DFT results

Crystal & Symmetry & System & Method & Remark & Result & experiment \\
\hline
Ca12Bi4N3S & Im-3m & - & r2SCAN+rVV10 & - & mean Bader charge on calcium atoms 1.36 e; mean Bader charge on bismuth atoms -2.14 e; mean Bader charge on nitrogen atoms -2.06 e; mean Bader charge on sulfur atoms -1.60 e & - \\
chalcopyrite zinc germanium phosphide & - & - & r2SCAN+rVV10 & - & V/N 20 Å³/atom & volume 20.05 Å³/atom (diffraction) \\
Hg$_2$Zn$_4$SeTe$_5$ & P3m1, #156 & substitutional gold on the zinc site (site 1 of 4), on 1 of 12 sublattice sites & PBEsol & - & ΔE$_{sub}$ 1.2 eV & - \\
RhGaGe & P2$_1$/m, #11 & (100) surface & r2SCAN & - & E$_{surf}$ 0.7 J/m² & - \\
VZn2 & P6/mmm & j: 0.32, double counting: fixed, bands: pbesol, kelvin: 600 & PBEsol+DMFT at 600 K with J = 0.32 eV and a fixed double counting & - & spectral weight on magnetic ions normalised to the total at the poorer edge of the DMFT energy gap, assigned 0 if there is no gap or a broad band sets it 0.00 % & - \\
TmP$_5$O$_{14}$ & C2/c, #15 & - & r2SCAN & 4f levels left out & E$_{hull}$ 0.0 meV atom⁻¹; crystal density 3.60 g/cm³ & - \\
U3Cu3Sb4 & I-43d & - & r2SCAN & - & E$_F$-referenced center of mass of the occupied Sb 5s partial DOS -9.95 eV; Sb 5p electron count per atom (filled states) 3.6; E$_F$-referenced center of mass of the occupied Sb 5p partial DOS -3.27 eV & - \\
monoclinic HfO2 & P21/c & N on O's site next to Y on Hf's site & r2SCAN & - & lowest calculated energy vs. the NN pair (charge -2, separation 3.84 Å) -0.22 eV; lowest calculated energy vs. the NN pair (charge -2, separation 4.02 Å) -0.21 eV; lowest calculated energy vs. the NN pair (charge -2, separation 4.24 Å) -0.21 eV; lowest calculated energy vs. the NN pair (charge -2, separation 4.36 Å) -0.23 eV; lowest calculated energy vs. the NN pair (charge -2, separation 4.45 Å) -0.20 eV; lowest calculated energy vs. the NN pair (charge -2, separation 4.49 Å) -0.11 eV & - \\